DFT results

crystal	space group	method	result	experimental value
hexagonal Ca2 In3 Ir1	P6₃/mmc, #194	r2SCAN	shear modulus G 43.5 GPa; E 109 GPa; negative ratio of transverse to axial strain 0.25; D_calc 7.40 g/cm3; bulk modulus of elasticity 71.7 GPa; universal anisotropy index A^U 0.22	-
orthorhombic Cu1 Dy2 Rb1 Se4	Cmcm, #63	r²SCAN+rVV10	shear modulus G 29.7 GPa; E 75.0 GPa; negative ratio of transverse to axial strain 0.26; D_calc 6.37 g/cm3; bulk modulus of elasticity 52.8 GPa; universal anisotropy index A^U 0.42	-
tetragonal hafnia	P4₂/nmc, #137	r2SCAN	shear modulus G 64 GPa; E 173 GPa	HfO2 (P21/c): shear modulus = 109.2 GPa (powder, sonic resonance at room temperature); HfO2 (phase not stated): Young's modulus = 220 GPa
rhombohedral ordered K₁.₅Na₀.₅Ge₂O₃	R3, #146	r2SCAN	shear modulus G 21 GPa; E 52 GPa	-
orthorhombic Li1 Sr3 Tl1	Cmcm, #63	PBEsol	shear modulus G 13 GPa; E 32 GPa	-
monoclinic ordered AgAlTe₁.₅Se₀.₅	C2, #5	r²SCAN+rVV10	shear modulus G 16.9 GPa; E 45.7 GPa; negative ratio of transverse to axial strain 0.35; D_calc 5.30 g/cm3; bulk modulus of elasticity 52.1 GPa; universal anisotropy index A^U 0.83	-
Ta4CrMn	P4/mmm	r2SCAN	shear modulus G 82.5 GPa; E 220 GPa; negative ratio of transverse to axial strain 0.33; D_calc 14.7 g/cm3; bulk modulus of elasticity 222 GPa	-
tetragonal Al1 Fe3 Li4 Mn8 O16	P-4m2, #115	r²SCAN+U	shear modulus G 33 GPa; E 90 GPa	-